We ran r2SCAN+rVV10 on triclinic C₆H₈N₂O₂ [No. 2] and found that its volume is 8.3 Å3/atom. Measurements on it find a volume of 8.79 Å³/atom (150 K, diffraction).
We ran r2SCAN on substitutional Na on the Ta site in theta-TaN (1/18 substitution) and found that its lattice constant a is 2.947 Å, its c lattice constant is 2.866 Å, its ⟨d⟩ from the doped site to its 6 NNs is 2.319 Å and its per-atom volume change ΔV/V0 is 0.112 %.